Calculated properties

compound  space group  case  experimental value  theory  remark  result
thortveitite-type In2Ge2O7  C2/m  C on the O site (site 2 of 3), with 14.3% carbon  undoped In2Ge2O7 (C2/m): band gap = 4.43 eV  B3PW91  -  calculated largest energy gap near the Fermi level 2.547 eV; calculated E_LUMO − E_HOMO 2.547 eV
vysotskite (PdS)  -  Br on the S site  -  r²SCAN with HSE06 band edges  further charges may be stable  (0/+1) defect level above the top of the valence band 0.83 eV; donor ionization energy (0/+1) 0.02 eV
CoLa2CaBa  P4/mmm  -  -  r2SCAN  -  principal EFG component Vzz at the Co site -6.97 ×10²¹ V/m²; asymmetry parameter of the electric field gradient at Co 0.00; abs(CQ) for Co 70.8 MHz; frequency of the uppermost Co NQR line 15.2 MHz
film of orthorhombic AlGaN2(010) [wurtzite (10-10)] on rhombohedral CaSnF6(11-20)  -  -  -  r²SCAN+rVV10  -  work of separation (WoS) 1.67 J m-2; minimum distance across the interface d_min 1.84 Å; dipole-induced potential shift at the interface 0.14 eV
Mg5Be3S6Se2  P3m1  -  -  r2SCAN  -  frequency of the lowest Γ-point optical mode (negative values denote imaginary frequencies) 28.91 cm^-1
PbLi4O4  Cmcm  -  density = 4.98 g/cm³ (orthorhombic)  r2SCAN  -  modulus of rigidity 41.0 GPa; Young's modulus 104 GPa; ν 0.26; mass per unit volume 5.08 g/cc; bulk modulus under hydrostatic loading 70.7 GPa; universal anisotropic index 0.26
Nb5In2N6  P-6m2  -  -  r2SCAN  -  bulk modulus B0 164 GPa
Ti2HfMo2  R-3m  on the lattice of Ti2TaMo2  -  LDA  -  average DOS within approximately ±0.2 eV of the Fermi level 1.234 states/eV per atom
Cu2MgYGe2  P-3m1  -  -  r2SCAN  -  unscreened Drude plasma frequency ħω_p 5.00 eV; minimum principal-axis bare plasma energy ħω_p,min 4.68 eV; energy of the lowest plasmon mode 15.10 eV; opaque-surface solar absorptance α_sol 48 %; T_vis of a 10 nm film 32 %; spectral width of the indefinite-permittivity range 0.00 eV
Th2Cu3K3S7  Cmcm  -  Th2Cu3K3S7 (Pbcn): volume = 23.32 Å³/atom (273 K, diffraction)  r2SCAN  -  volume 23.7 Å^3/atom
NiBaF6  R-3m  -  -  r²SCAN+U  -  bulk modulus B0 52 GPa
Ta2HfGaN2  P63/mmc  -  -  r2SCAN  -  average Bader volume of Ga 17.7 Å^3; average Bader volume of Hf 10.3 Å^3; average Bader volume of Ta 14.7 Å^3; average Bader volume of N 10.6 Å^3
AgCaSbTe3  P21/m  La on the Ca site  -  HSE06  further charges may be stable  (−1/+1) defect level above the top of the valence band 1.18 eV; (−1/+1) defect level below the bottom of the conduction band 0.04 eV
Al2PdIrNi2Ti2  P-4m2  -  -  r2SCAN  metallic, and in good metals electrons carry most of the heat  bulk-to-shear modulus ratio 3.65; speed of longitudinal sound waves 5.50 km s⁻¹; vt 2.46 km s⁻¹; average sound velocity 2.78 km s⁻¹; θD 346 K; glass limit of κ_lat 1.0 W m-1 K-1
alpha-Ga2O3  R-3c  -  -  r2SCAN  -  second-order elastic constant C11 412 GPa; second-order elastic constant C12 187 GPa; second-order elastic constant C13 137 GPa; second-order elastic constant C33 377 GPa; second-order elastic constant C44 87.5 GPa; second-order elastic constant C14 19.2 GPa
PbZrO3  Pbam  -  -  r2SCAN  -  orientation-averaged linear CTE (1000 K) 7.5 10⁻⁶/K
NbGaO4  I-4m2  -  -  MACE-MPA-0+D3(BJ) (machine-learned potential)  -  frequency of the lowest Γ-point optical mode (negative values denote imaginary frequencies) 115.7 cm^-1
Rb3NpO4(OH)2·H2O  P21/c  -  -  r2SCAN  -  bulk-to-shear modulus ratio 2.66; speed of longitudinal sound waves 3.05 km s⁻¹; vt 1.53 km s⁻¹; average sound velocity 1.71 km s⁻¹; θD 208 K; glass limit of κ_lat 0.57 W m-1 K-1
Ni2ZrHf  Amm2  -  -  r2SCAN  -  formation energy from the elements -0.48 eV atom⁻¹
MnNaF4 (010) surface  P21/c  outermost layer F, subsurface F  -  r²SCAN+U  -  site-projected magnetic moment of the outermost Mn atoms 3.20 μB
SrZrxHf1−xO3 (x = 0.25)/PbHfxTi1−xO3 (x = 0.25), (001) orientation, at the in-plane lattice constant of PbHf0.25Ti0.75O3  -  -  -  a dielectric-dependent hybrid+SOC  this method failed a lab check: barrier for electrons  conduction-band edge of PbHf0.25Ti0.75O3 above that of SrZr0.25Hf0.75O3 -2.27 eV
Ga4Rh5Sc  P4/mmm  -  -  r2SCAN  -  principal EFG component Vzz at the Sc site 1.25 ×10²¹ V/m²; asymmetry parameter of the electric field gradient at Sc 0.00; abs(CQ) for Sc 6.65 MHz; frequency of the uppermost Sc NQR line 1.43 MHz
Er3Nd2Te6  C2/m  -  -  r²SCAN with the coupling to phonons  -  Sommerfeld constant γ from r2SCAN 15.88 mJ/(mol K²)
Al2SrP2  R-3m  -  -  PET-OMat-S (machine-learned potential)  -  formation energy from the elements -0.73 eV atom⁻¹